compound & symmetry & case & theory & theoretical band gap E_g [eV] & experiment \\
\hline
B3 AlSb & - & - & GW (G₀W₀@LDA) & 1.58 & band gap = 1.6 eV (zincblende, 0 K) \\
In2NbS2 & R3m, No. 160 & - & r2SCAN & 0.00 & - \\
Ba2PtI2 & Pnma & - & HSE06 & 2.45 & - \\
LuOF & R-3m, No. 166 & - & HSE06 & 6.94 & - \\
Cs3PdSb & I-43m, No. 217 & - & r²SCAN+rVV10 & 0.00 & - \\
perovskite KZnF3 & - & - & GW (G₀W₀@PBE) & 7.57 & - \\
In3BP4 & P-43m, No. 215 & - & PBE & 0.47 & - \\
TaWSi4 & P4/mmm & - & rev-vdW-DF2 & 0.00 & - \\
InAlP2 & P3m1, No. 156 & - & PBE & 1.48 & In0.5Al0.5P (zincblende random alloy, F-43m): smallest direct gap = 2.6 eV (film, low-temperature optical absorption) \\
C2SiN4 & Pm, No. 6 & - & B3LYP & 4.54 & - \\
ZrReB & P-62m, No. 189 & - & r2SCAN & 0.00 & - \\
NaSc2O4H & P-3m1, No. 164 & - & HSE06 & 5.84 & - \\
Mo3S7I4 & R3 & - & HSE06 & 2.18 & - \\
half-Heusler LuNiBi & F-43m, No. 216 & -0.5% (001) biaxial strain & HSE06 & 0.21 & - \\
SbF3 & Pm-3m, No. 221 & - & r²SCAN+rVV10 & 1.81 & SbF3 (Ama2): optical gap = 4.3 eV (UV-vis-NIR absorption edge) \\
TlTaWO6 & Imma & - & HSE06 & 4.30 & - \\